First-principles data

r2SCAN predicts that LaVAl2 (P-1) has a largest site-resolved magnetic moment of 1.65 Bohr magnetons, a spontaneous magnetization of 0.00 T and an abs(P(EF)) of 0.00 %.
r2SCAN+U predicts that MgTiIrO6 (P42nm) has an E_f of -2.12 eV atom⁻¹.
r2SCAN gives orthorhombic SrIn2GeO6 (Iba2) a crystal density of 5.96 g/cm³, a formation energy ΔEcp relative to the most competing phases of 41 meV per atom and a cohesive energy of the solid of 4.92 eV atom⁻¹.
r2SCAN+rVV10 gives monoclinic Rb2Li2CeS4 (C2/m) an effective hole mass parallel to a of 1.1 m₀, a hole effective mass along b of 2.8 m₀ and an effective hole mass along the ab-plane normal of 22 m₀.
r2SCAN predicts that a two-dimensional structure of WS2 has a calculated minimum direct energy gap of 1.924 eV.
PBEsol predicts that orthorhombic MnRu3Co2 (Amm2) has an average volume per atom of 11.8 A^3/atom.
r2SCAN+rVV10 with HSE06 band edges gives trigonal BaMg2Sb2(10-11) covered by tetragonal NbRu(101) (remark: this method failed a lab check: a barrier's change between two metals on one substrate) an Ec − EF at the interface of 0.19 eV and an EF − Ev at the interface of 0.98 eV.
r2SCAN+rVV10 gives Tl2NpCl6 (P21/c) an effective valence band density of states (300 K) of 1.2e+21 cm⁻³, a separation of the two highest valence bands in the VBM spin channel of 0.00 eV and an absolute VBM↑–VBM↓ separation of 0.70 eV.
r2SCAN gives monoclinic SrTiTeO5 (Pc) a net magnetization of 0.00 μB/atom.
PET-OMat-S (machine-learned potential) gives CaMgLaAg (P4mm) an average volume per atom of 29.1 A^3/atom.
Experiment gives SiO2 (P3121) a volume of 12.58 Å³/atom (diffraction). r2SCAN+rVV10 predicts that tetragonal SiO2 (I-42d) has an average volume per atom of 14.4 A^3/atom.
MACE-MPA-0 (machine-learned potential) gives orthorhombic Mg2Lu3In (Cmmm) an average volume per atom of 25.6 A^3/atom.
HSE06+SOC predicts that electrons in Mg4P6ON12 (I-43m) has a thermopower at 600 K for a doping level of 1e+18 cm⁻³ of -526 μV/K, a thermopower at 600 K for a doping level of 1e+19 cm⁻³ of -329 μV/K, a thermopower at 600 K for a doping level of 1e+20 cm⁻³ of -150 μV/K and a thermopower at 600 K for a doping level of 1e+21 cm⁻³ of -44 μV/K.
r2SCAN+rVV10 shifted to the HSE06 gap gives monoclinic AuGaSe2 (Cc) a calculated blueshift of the absorption onset from the bandgap of 0.63 eV, a photon energy at which the direct absorption coefficient reaches 10 μm⁻¹ of 2.88 eV, an α_direct at λ = 589 nm of 0.00 per μm and an ideal PCE at 0.5 μm absorber thickness (direct transitions only) of 11.4 %.
r2SCAN with HSE06 band edges predicts that vanadium at the cobalt position in orthorhombic YCoO3 (Pnma) has a zero-phonon transition energy for hole capture by the q = 0 defect of 2.31 eV, a relaxation energy E_rel (hole capture, initial charge 0) of 0.76 eV, a mean phonon energy of the q → q + 1 hole-capture transition with q = 0 of 59 meV, a Huang–Rhys factor (lower bound) for hole capture in the 0 charge state of 12.9, a classical hole capture barrier from the configuration coordinate diagram (initial charge 0) of 0.79 eV and a PL peak position for radiative hole capture by the 0 charge state of 1.55 eV.
r2SCAN+rVV10 predicts that BaS3 (P-421m) has a compression modulus of 42 GPa.